crystal & symmetry & system & functional & remark & result & measured \\
\hline
cubic MgNiAs & F-43m, no. 216 & - & PET-OMAD-S (machine-learned potential) & without LO-TO splitting & highest Γ-point phonon frequency 286 cm-1 & - \\
rhombohedral SnP$_{2}$Se$_{6}$ & R3, no. 146 & - & optB86b-vdW & - & net magnetization 0.00 μB per atom & - \\
RhPSe & P213 & - & GW (G0W0 from r²SCAN) & - & calculated bandgap 1.82 eV & - \\
RhNaTl$_2$F$_6$ & Fm-3m & - & vdW-DF-cx & - & calculated minimum direct band gap 1.736 eV & - \\
NaGeTaO5 & C2/c & - & hybrid DFT (HSE06) & - & calculated bandgap 5.23 eV & - \\
wurtzite gallium nitride (10-10) & P6$_{3}$mc, no. 186 & thickness t = 8.3 Å & PBE0@PBE & - & E$_{vac}$ − E$_{CBM}$ 3.34 eV & surface electron affinity 4.06 eV ((10-10) face, scanning tunnelling spectroscopy in vacuum) \\
tetragonal ordered Ga$_{0.5}$Al$_{0.5}$P & P-4m2, no. 115 & - & PBEsol on HSE06 bands+SOC & - & directionally averaged electron mobility at room temperature 231.2 cm²/(V s); electron mobility (⊥ c, 300 K) 182.5 cm²/(V s); μ$_{n}$ (∥ c, T = 300 K) 328.5 cm²/(V s); electron mobility at room temperature averaged over directions in the strained plane 182.5 cm²/(V s); mobility of electrons along the normal to the strained plane at room temperature 328.5 cm²/(V s); hole mobility at room temperature averaged over x, y and z 132.9 cm²/(V s) & - \\
orthorhombic CeRuRh & Imma, no. 74 & - & DFT (r2SCAN) & - & formation energy per atom -0.51 eV atom⁻¹ & - \\
monoclinic Ta$_{6}$Mo (001) & C2/m, no. 12 & thickness t = 14.5 Å & RPBE & doubtful: it includes the strain energy of another functional's geometry & specific surface energy 2.77 J m⁻² & - \\
monoclinic NaInSi$_{2}$O$_{6}$ & C2/c, no. 15 & - & hybrid DFT (HSE06) & - & static relative permittivity 7.4 & - \\
LaAs2 & Cc & - & r²SCAN+rVV10, at 0 K, by one route & - & spontaneous polarization 30.4 μC/cm2 & - \\
monoclinic Na$_{11}$Pt$_{2}$Au$_{7}$ & Cm, no. 8 & - & DFT-PBEsol & - & formation energy per atom -0.23 eV atom⁻¹ & - \\
K2NiF4-type K$_{2}$FeF$_{4}$ & - & - & hybrid DFT (HSE06) & - & calculated direct gap E$_{g}$^dir 3.62 eV & - \\
RbMn2AlO6 & P-31c & - & r²SCAN+rVV10 & - & shear modulus μ 39 GPa; Young's modulus (Y) 100 GPa & - \\
double perovskite Ba$_{2}$ScSbO$_{6}$ & - & - & DFT-PBE & - & formation energy per atom -2.65 eV atom⁻¹ & - \\
orthorhombic Cs$_{2}$CrS$_{2}$ & Ibam, no. 72 & double counting: following, kelvin: 600 & PBEsol+DMFT at 600 K & - & proportion of states on the magnetic ions at that gap's poorer edge 0.0 % & - \\